Zr9C2N4 [P-3c1] by r2SCAN -> mean Bader basin volume (Zr) 15.7 Å³, mean Bader basin volume (C) 15.0 Å³, mean Bader basin volume (N) 12.6 Å³
Sr3Mg2Al4 [C2/m] by r2SCAN -> states at the Fermi level 0.47 per eV per atom
RbKTl2Br2Cl2 [P2/m] by PBEsol -> shear modulus (Hill average) 7.78 GPa, Young's modulus (Hill average) 20.48 GPa, highest zone-centre vibration of the computed cell 128.7 cm⁻¹, energy of mixing from RbKTl2Cl4 and RbKTl2Br4 in the P2/m structure 10.45 meV/atom, Poisson's ratio (Hill average) 0.316, longitudinal speed of sound in a polycrystal 2.515 km/s
Ti5Si2Sb [I4/mcm] by r2SCAN -> theoretical band gap with spin-orbit coupling 0.00 eV
Ta5AuS [F-43m] by r2SCAN -> mean Bader charge (Ta) 0.61 e, mean Bader charge (Au) -1.54 e, mean Bader charge (S) -1.53 e
MgZn2Te3 [Cc], Tm_Zn center, 4a site at x = 0.0, y = 0.25, z = 0.5, growth conditions giving the lowest defect formation energy by r2SCAN+rVV10 with HSE06 band edges -> formation energy with Fermi level at valence band top (charge +1) 0.15 eV, formation energy with Fermi level at valence band top (charge 0) 2.51 eV, formation energy with Fermi level at valence band top (charge -1) 4.15 eV, formation energy with Fermi level at valence band top (charge -2) 7.07 eV, formation energy with Fermi level at valence band top (charge -3) 9.43 eV
MgHfWO6 [P42nm] by r2SCAN -> nearest neighbours (W–O) 1.91 Å, nearest neighbours (Hf–O) 2.06 Å, nearest neighbours (Mg–O) 2.08 Å
NiRu2IrAl4 [R-3m] by r2SCAN -> plasma frequency 4.96 eV, rms Fermi velocity 8.51 ×10⁵ m/s, resistivity times mean free path 17.5 ×10⁻¹⁶ Ω m², lowest plasma frequency 4.61 eV, highest plasma frequency 5.13 eV, resistivity times mean free path along best axis 16.4 ×10⁻¹⁶ Ω m²
Sc2TiRu3 [P4/mmm] by r2SCAN -> reflectance (450 nm) 49 %, reflectance (550 nm) 51 %, reflectance (633 nm) 50 %, reflectance (650 nm) 49 %
Sc0.25Mn0.75B2 [P6/mmm], randomly mixed alloy by r2SCAN -> mean nearest neighbour distances (Sc–B) 2.40 Å, mean nearest neighbour distances (Mn–B) 2.36 Å
C9H5N [P-1] by r2SCAN+rVV10 -> mean Bader charge (C) 0.07 e, mean Bader charge (N) -1.30 e
RbLiMoO4 [I-4] by PET-OMat-S+D3(BJ) (machine-learned potential) -> lowest optical phonon at the zone centre (negative if imaginary) 82.21 cm⁻¹
HfRh4Zn2Ga [P4/mmm] by r2SCAN -> states at the Fermi level per eV per atom of its element (Hf 5d) 0.18, states at the Fermi level per eV per atom of its element (Rh 4d) 0.25, states at the Fermi level per eV per atom of its element (Zn 3d) 0.006, states at the Fermi level per eV per atom of its element (Ga 4s) 0.006, states at the Fermi level per eV per atom of its element (Ga 4p) 0.11
CaBiF5 [C2/c] by r2SCAN -> hole mass (at 5° from the normal to the bc plane) 1.2 m_e, hole mass (at 5° from c) 1.4 m_e, hole mass (along b) 1.6 m_e
fcc Co by r2SCAN -> spin polarisation of the current, negative for the minority spin 36 %, lowest plasma frequency of any direction 7.99 eV, highest plasma frequency of any direction 7.99 eV, resistivity times mean free path 5.8 10⁻¹⁶ Ω m², resistivity times mean free path, along the best axis 5.8 10⁻¹⁶ Ω m², resistivity times mean free path, along the worst axis 5.8 10⁻¹⁶ Ω m²; vs experiment: Co (P63/mmc): product of resistivity and mean free path 12.2 10⁻¹⁶ Ω m² (film, by Fuchs' model, Fuchs-Sondheimer fit of resistivity against thickness)
Al2O3 [Pbca] by r2SCAN -> rms displacement at 298 K (Al, a) 0.053 Å, rms displacement at 298 K (Al, b) 0.054 Å, rms displacement at 298 K (Al, c) 0.055 Å, rms displacement at 298 K (O, a) 0.055 Å, rms displacement at 298 K (O, b) 0.058 Å, rms displacement at 298 K (O, c) 0.057 Å